compound  symmetry  case  theory  remark  result  experiment
hexagonal MnNiSi  -  -  SOGGA11  -  net magnetic moment μ 0.83 μB/atom  MnNiSi (Pnma): saturation moment per atom 0.8733 μB (saturation magnetization)
tetragonal silver indium aluminum selenide (Ag$_2$InAlSe$_4$)  I-4, No. 82  interstitial H ($\mathrm{H_{i}}$), in the growth that favours it most  r²SCAN+rVV10 with HSE06 band edges  -  formation energy with the Fermi level at midgap 1.45 eV  -
β-silicon nitride  -  defect pair of Si-site B and Si-site P (BSi–PSi)  HSE  some electrons of B_Si–P_Si(-4) may be the host's own; B_Si–P_Si(-4) may not be converged; shallow levels aren't counted  lowest charge at which the defect is stable -4 e  -
orthorhombic N$_8$Si$_6$Sr  Imm2, No. 44  vacant N site (VN), site 4c at 0.21 0 0.56  HSE  further charges may be stable  (1−/2−) CTL above the VBM 4.25 eV; (1−/2−) CTL below the CBM 0.21 eV; (2−/3−) CTL above the VBM 4.45 eV; (2−/3−) CTL below the CBM 0.01 eV  -
PrOs2Si2  I4/mmm  -  r²SCAN  -  T$_c$ (μ* = 0.10, no 4f moments) 0.00 K; T$_c$ (μ* = 0.16, no 4f moments) 0.00 K  -
trigonal CaO$_6$TeZr  P-31c, No. 163  -  r²SCAN  -  m*$_{DOS}$ (electrons) 1.3 m_e; effective density of states at the conduction band edge at 300 K 3.9e+19 cm⁻³; splitting between the lowest and second-lowest conduction bands 0.00 eV; hole eff. mass 6.6 m_e; effective hole mass for density of states calculations 16 m_e; valence-band effective DOS at 300 K 1.6e+21 cm⁻³  -
triclinic C$_3$H$_3$N$_7$S$_3$  P-1, No. 2  -  r²SCAN+rVV10  -  mean atomic volume 13.3 Å^3/atom  -
amorphous Ga2O3  -  Cd on Ga's site, mean over sites  r²SCAN  the same calculation in HSE06 failed its lab check; a learned potential made the glass  (0/1−) CTL above the VBM 0.58 eV  -
rhombohedral thallium holmium sulfide (TlHoS$_2$)  R-3m, No. 166  at 300 K  r²SCAN+rVV10  -  median heat-carrier MFP 11 nm; median velocity of the phonons responsible for heat conduction 1.8 km/s; median phonon scattering time for heat-carrying modes 6.2 ps  -
monoclinic thallium aluminum chromium selenide (Tl$_3$AlCr$_2$Se$_6$)  C2/m, No. 12  -  r²SCAN  -  nearest-neighbour bond length d(Al–Se) 2.57 Å; nearest-neighbour bond length d(Cr–Se) 2.58 Å; nearest-neighbour bond length d(Tl–Se) 3.28 Å  -
cubic Laves phase NdMg$_2$(100)/cubic KCl(100) interface  -  -  r²SCAN+rVV10 with HSE06 band edges  this method failed a lab check: a barrier's change between two metals on one substrate; 4f levels left out  n-type Schottky barrier height 1.68 eV; p-type Schottky barrier height 4.91 eV  -
α-carbon monoxide  -  at 1 GPa  LDA  -  theoretical band gap 4.75 eV  -
ScRhSi2  Pnma  -  r²SCAN  -  electron–phonon coupling constant λ 0.22; partial λ of the lowest three phonon branches relative to λ$_{tot}$ 10 %; superconducting transition temperature 0.00 K; anisotropic T$_c$ 0.00 K; renormalized Sommerfeld coefficient γ$_0$(1 + λ$_{ep}$) 1.9 mJ/(K² mol of formula units); spin-summed density of states at the Fermi energy 0.16 per eV per atom  -
monoclinic bismuth indium sulfide (BiInS$_3$)  P2$_1$/m, No. 11  S-on-In antisite defect (SIn)  r²SCAN+rVV10 with HSE06 band edges  -  (1+/0) CTL above the VBM 0.79 eV; (1+/0) CTL below the CBM 1.17 eV; (0/1−) CTL above the VBM 1.05 eV; (0/1−) CTL below the CBM 0.91 eV  -
cubic calcium tin oxide (Ca$_6$SnO$_8$)  Fm-3m, No. 225  -  rigid-ion Morse (force field)  -  polycrystalline longitudinal sound velocity 7.019 km/s; S-wave velocity of the polycrystalline material 4.017 km/s; θ$_D$ from the mean sound velocity 546.3 K  -
orthorhombic palladium silicide (PdSi$_2$)  Pnnm, No. 58  -  r²SCAN  -  mean atomic volume 15.8 Å^3/atom  -
MgCdZn2Se4  I-42m  Mg vacancy  r²SCAN+rVV10 with HSE06 band edges  further charges may be stable  unpaired electron count at charge +2 0.00; unpaired electron count at charge 0 0.00; unpaired electron count at charge -1 1; unpaired electron count at charge -2 0.00  -
monoclinic Pt$_7$Ag$_5$ intermetallic  P2/m, No. 10  (100) facet, 5.9 Å film  HSE12s  -  theoretical band gap 0.00 eV  -
Sc6Mg2N  Fm-3m  -  r²SCAN  -  Re(ε) at 633 nm -6.9; ε$_2$ at 633 nm 14  -
C3H10NO5P  P21/c  -  r²SCAN+rVV10  -  splitting of the top two valence bands 0.00 eV  -
monoclinic Ba$_2$CaCuF$_{14}$Ni$_2$  C2/c, No. 15  -  r²SCAN+U  -  mean atomic volume 13.2 Å^3/atom  -
HgCdSSe  Cm  -  r²SCAN  -  theoretical band gap 0.36 eV  -
orthorhombic SbSe$_3$Ti  Pnma, No. 62  -  r²SCAN+rVV10  -  Ti-site V$_{zz}$ -4.39 ×10²¹ V/m²; (V$_{xx}$ − V$_{yy}$)/V$_{zz}$ at the Ti site 0.20; Ti quadrupolar coupling magnitude 26.2 MHz; max. NQR freq. (Ti) 5.59 MHz; Sb-site V$_{zz}$ -21.4 ×10²¹ V/m²; (V$_{xx}$ − V$_{yy}$)/V$_{zz}$ at the Sb site 0.26  -
tetragonal Pt$_5$Li intermetallic  P4/mmm, No. 123  -  GGA-PBEsol  -  mean atomic volume 14.5 Å^3/atom  -
tetragonal MnRh$_2$Pt intermetallic  P4/mmm, No. 123  -  r²SCAN  metallic, and in good metals electrons carry most of the heat  B/G 1.95; longitudinal sound velocity 5.28 km/s; transverse sound velocity 2.92 km/s; mean sound speed 3.25 km/s; Debye temperature (Θ$_D$) 400 K; κ$_L$,min 1.1 W/(m·K)  -
trigonal GeO$_4$Si  P3$_1$21, No. 152  neutral vacant O site (VO), site 6c at 0.11 0.7 0.28, O-rich  r²SCAN  -  defect formation enthalpy ΔH$_f$ 4.31 eV  -
orthorhombic Au$_2$K$_4$PSb  Amm2, No. 38  -  r²SCAN+rVV10  -  theoretical E$_g$^dir 1.22 eV; theoretical band gap with SOC 1.09 eV  -
triclinic C$_{16}$H$_{28}$CoN$_{10}$O$_{10}$  P-1, No. 2  -  r²SCAN+rVV10  -  average Bader charge of Co 1.44 e; average Bader charge of C 0.65 e; average Bader charge of O -1.28 e; average Bader charge of N -0.86 e; average Bader charge of H 0.34 e  -
tetragonal HfVRh$_4$Zn$_2$ intermetallic  P4/mmm, No. 123  -  r²SCAN  -  magnetization 0.090 T; P(E$_F$) 53 %  -
NaBaYCl6  P-31c  -  r²SCAN+rVV10  -  mean Bader basin volume V$_{Bader}$ of Na 8.9 Å3; mean Bader basin volume V$_{Bader}$ of Ba 28.2 Å3; mean Bader basin volume V$_{Bader}$ of Y 13.9 Å3; mean Bader basin volume V$_{Bader}$ of Cl 36.3 Å3  -
triclinic lead oxalate (PbC$_2$O$_4$)  P-1, No. 2  -  r²SCAN+rVV10 shifted to the HSE06 gap  -  long-wavelength refractive index 1.89; optical dielectric constant 3.58; index of refraction n for 589 nm light 1.93; Δn (long-wavelength limit) 0.197; birefringence Δn at 589 nm 0.212; Abbe value 31  -
triclinic O$_{14}$P$_4$Sn$_3$  P-1, No. 2  -  r²SCAN+rVV10  -  number of electrons in occupied 2p states per O atom 5.0; oxygen 2p band centre (filled states only, valence band top at zero) -4.03 eV  -